* Co₃PtSe₄S₄ [C2/m, no. 12]: PBEsol+DMFT electronic specific heat coefficient 14.98 mJ/(mol K²)
* Ni₂In in which Zn and Sb respectively replace 2 of 16 Ni and 2 of 8 In atoms: DFT-r2SCAN volume change vs. the unreacted elements -16.03 %, formation enthalpy -0.0895 eV/atom, energy above competing phases 0.1065 eV/atom
* Au6GaSn2 [C2/m]: DFT-r2SCAN energy above the convex hull 32 meV/atom, E_coh per atom 3.40 eV atom⁻¹, DOS(EF) 0.29 per eV per atom, unenhanced Sommerfeld coefficient γ 6.03 mJ/(mol K²), ρ_calc 12.87 g/cm³, formation energy E_f calculated with spin–orbit coupling (SOC) -0.081 eV atom⁻¹
* Ti3NbPt12 [P4/mmm]: DFT-r2SCAN energy above the convex hull 41 meV/atom, E_coh per atom 6.37 eV atom⁻¹, DOS(EF) 0.54 per eV per atom, unenhanced Sommerfeld coefficient γ 20.3 mJ/(mol K²), ρ_calc 17.56 g/cm³, formation energy E_f calculated with spin–orbit coupling (SOC) -0.811 eV atom⁻¹
* Gd₃NbO₇ [P1̄, no. 2]: DFT-r2SCAN vibrational entropy at 50 K 21 J/(mol K), vibrational entropy at 100 K 69 J/(mol K), vibrational entropy at 200 K 167 J/(mol K), vibrational entropy at 298 K 248 J/(mol K), vibrational entropy at 600 K 417 J/(mol K), vibrational entropy at 1000 K 552 J/(mol K)
* Sr₅Al₅Sb [P6̄m2, no. 187]: DFT-r2SCAN energy above the convex hull 18 meV/atom, E_coh per atom 3.18 eV atom⁻¹, DOS(EF) 0.09 per eV per atom, unenhanced Sommerfeld coefficient γ 2.3 mJ/(mol K²), ρ_calc 3.64 g/cm³, formation energy E_f calculated with spin–orbit coupling (SOC) -0.498 eV atom⁻¹
* CsNdTe₂ [R3̄m, no. 166]: r2SCAN+rVV10 constant-volume heat capacity (Cv, 50 K) 62.8 J/(mol K), constant-volume heat capacity (Cv, 100 K) 87.6 J/(mol K), constant-volume heat capacity (Cv, 200 K) 96.4 J/(mol K), constant-volume heat capacity (Cv, 298 K) 98.4 J/(mol K), constant-volume heat capacity (Cv, 600 K) 99.2 J/(mol K), constant-volume heat capacity (Cv, 1000 K) 99.6 J/(mol K)
* CaMgNi [P-62m]: DFT-r2SCAN energy above the convex hull 77 meV/atom, E_coh per atom 2.87 eV atom⁻¹, DOS(EF) 0.42 per eV per atom, unenhanced Sommerfeld coefficient γ 2.94 mJ/(mol K²), ρ_calc 3.26 g/cm³
* La₂IrPdGe₄ [Amm2, no. 38]: DFT-r2SCAN energy above the convex hull 2 meV/atom, E_coh per atom 5.21 eV atom⁻¹, DOS(EF) 0.48 per eV per atom, unenhanced Sommerfeld coefficient γ 9.12 mJ/(mol K²), ρ_calc 8.57 g/cm³, formation energy E_f calculated with spin–orbit coupling (SOC) -0.885 eV atom⁻¹
* ScAlO3 [P21/m]: DFT-r2SCAN lowest zone-center optical phonon frequency (negative if imaginary) 124.3 1/cm, average linear CTE at 300 K 4.467 ppm/°C, Grüneisen coefficient at a temperature of 300 K 0.892, heat capacity Cp at 300 K 86.55 J/(mol K), standard entropy at 298.15 K 69.15 J/(mol K); vs expt.: ScAlO3 (Pnma): linear thermal expansion coefficient 9 10⁻⁶/K (283 to 1373 K, high-temperature X-ray powder diffraction)
* Sr3P2S8 [R-3c]: r2SCAN+rVV10 constant-volume heat capacity (Cv, 50 K) 87 J/(mol K), constant-volume heat capacity (Cv, 100 K) 170 J/(mol K), constant-volume heat capacity (Cv, 200 K) 250 J/(mol K), constant-volume heat capacity (Cv, 298 K) 283 J/(mol K), constant-volume heat capacity (Cv, 600 K) 312 J/(mol K), constant-volume heat capacity (Cv, 1000 K) 320 J/(mol K)
* Zr₂Zn₃ [Cmcm, no. 63]: DFT-r2SCAN energy above the convex hull 44 meV/atom, E_coh per atom 3.47 eV atom⁻¹, DOS(EF) 0.69 per eV per atom, unenhanced Sommerfeld coefficient γ 8.15 mJ/(mol K²), ρ_calc 7.08 g/cm³
* ScNi₂Ga₇ [I4/mmm, no. 139], at the lattice parameters of ScPt₂Ga₇: PBEsol+DMFT electronic specific heat coefficient 7.85 mJ/(mol K²)
* Ag₈MnGa₇O₁₆ [C2/m, no. 12]: a learned potential, harmonic, at constant volume, without any electrons' part, on a structure that the potential relaxed and DFT didn't MLIP harmonic CV(298 K) 624 J/(mol K)
* Ti₄CrIn₃ [P4/mmm, no. 123]: DFT-r2SCAN energy above the convex hull 41 meV/atom, E_coh per atom 3.85 eV atom⁻¹, DOS(EF) 0.57 per eV per atom, unenhanced Sommerfeld coefficient γ 10.72 mJ/(mol K²), ρ_calc 6.87 g/cm³
* In₄SbTe₃ [I4/mmm, no. 139]: r2SCAN+rVV10, harmonic, at constant volume harmonic heat capacity at 298 K by r2SCAN 196.8 J/(mol K)